NaCl-type AgCl: calculated and measured properties

Entropy at 300 K: calculated: r²SCAN 95.5 J/(K mol AgCl); LDA 90.6 J/(K mol AgCl); GGA-PBEsol 95.14 J/(K mol AgCl) | experiment: 23 cal/(mol K) (standard entropy, 298 K, heat capacity integration)
Static dielectric constant: calculated: HSE06+D3 10.5; revPBE+D3 11.1; r²SCAN 10.94; HSE 14.3; GGA-PBEsol 12.17; r2SCAN0 10.8; RPBE 26.8; r2SCAN+D3 10.1; r2SCAN+D4 10.32; LDA 11.39; PBE+D3 11.9; PBE0 13.9; GGA-PBE 15.23; HSEsol 11.7 | experiment: 12.3 (cerargyrite); 11.15 (295 K)
Transverse speed of sound: calculated: revTPSS 1 km/s; r2SCAN+D3(BJ) 1.211 km/s; AM05 1.12 km/s; MACE-MPA-0 (machine-learned potential) 0.945 km/s; LDA 1.194 km/s; PET-OMat-S (machine-learned potential) 1.202 km/s; GGA-PBE 1.13 km/s; optB86b-vdW 1.17 km/s; r2SCAN+D3 1.23 km/s; BLYP 1.1 km/s; optB88-vdW 1.22 km/s; GGA-PBEsol 1.149 km/s; r²SCAN 1.22 km/s; r2SCAN+D4 1.23 km/s | experiment: 1.194 km/s (rock salt, 293 K, Hill average of single-crystal constants, ultrasonic pulse); 1.206 km/s (rock salt, 300 K, Hill average of single-crystal constants, ultrasonic pulse)
C12: calculated: optB86b-vdW 40.4 GPa; rev-vdW-DF2 39.7 GPa; GGA-PBEsol 46.68 GPa; r2SCAN+D3 41.9 GPa; PBE0 36.1 GPa; GGA-PBE 37.05 GPa; revPBE+D3 35.5 GPa; r2SCAN+D3(BJ) 42.47 GPa; LDA 55.38 GPa; r²SCAN 40.7 GPa; MACE-MPA-0 (machine-learned potential) 40.37 GPa; r2SCANh 39.7 GPa; MS2 40.1 GPa; HSE 35.4 GPa | experiment: 36 GPa (single crystal, 298 K); 36.2 GPa (NaCl type, single crystal, 298 K); 36.4 GPa (rock-salt, single crystal, 300 K)
Young's modulus: calculated: LDA 25.46 GPa; HSE06+D3 27 GPa; PET-OMat-S (machine-learned potential) 22.08 GPa; r2SCAN0 26.8 GPa; B3LYP 21.4 GPa; GGA-PBE 19.6 GPa; vdW-DF-cx 21.1 GPa; r2SCAN+D3(BJ) 23.95 GPa; rVV10 24.4 GPa; AM05 20.9 GPa; BLYP 17.1 GPa; PBE0 23.5 GPa; RPBE 11.3 GPa; HSE 23.1 GPa | experiment: 20 GPa; 19.99 GPa (single crystal); 19.98 GPa (face centered cubic)